{"compound": "O2 V1", "space_group": "Pbca", "method": "r2SCAN+U", "pressure coefficient of the band gap dE_g/dP [meV/GPa]": -17.5, "calculated volume deformation potential of the band gap aV [eV]": 3.74, "calculated aV (lowest direct gap) [eV]": 3.74, "log-log slope of magnetic moment versus volume": 0.62, "hydrostatic bulk modulus [GPa]": 214, "experiment": "O2 V1 (monoclinic M1, P21/c): bulk modulus 194 GPa (single crystal, 300 K, single-crystal XRD equation of state)"}
{"compound": "ZnAsI", "space_group": "Cmcm", "method": "r2SCAN+D3(BJ)", "lowest zone-center optical phonon frequency (negative if imaginary) [cm⁻¹]": 30.25}
{"compound": "N9 Sb1(10-17) surface", "space_group": "R-3", "method": "r2SCAN+rVV10", "surface formation energy [J m-2]": 0.17}
{"compound": "ordered HfSn0.25Ge0.75Te", "space_group": "P-42m", "method": "DFT (r2SCAN)", "shear modulus [GPa]": 34, "Young's modulus E [GPa]": 78}
{"compound": "MoP(10-11) on top of MoSi2(101)", "method": "r2SCAN+rVV10", "interface separation energy [J m-2]": 3.87, "closest atomic contact across the interface [Å]": 2.45, "contact potential difference Φ(film) − Φ(substrate) [eV]": -0.648}
{"compound": "AgGaTe2(110)/AlSb(110) heterojunction", "method": "r2SCAN+rVV10", "remark": "not checked against measurements", "valence band offset Ev(film) − Ev(substrate) [eV]": -0.10, "conduction band offset Ec(film) − Ec(substrate) [eV]": -0.74}
{"compound": "Co1 Fe1 Mn1 Ni5", "space_group": "Amm2", "method": "HSEsol", "total magnetic moment per atom [Bohr magnetons per atom]": 1.58}
{"compound": "Ac1 Al1 O6 Pu1", "space_group": "P312", "method": "r2SCAN+U", "EFG Vzz (O) [×10²¹ V/m²]": 3.10, "quadrupole asymmetry parameter for oxygen": 0.99, "magnitude of the O quadrupole coupling constant [MHz]": 1.92, "max. NQR freq. (O) [MHz]": 0.508}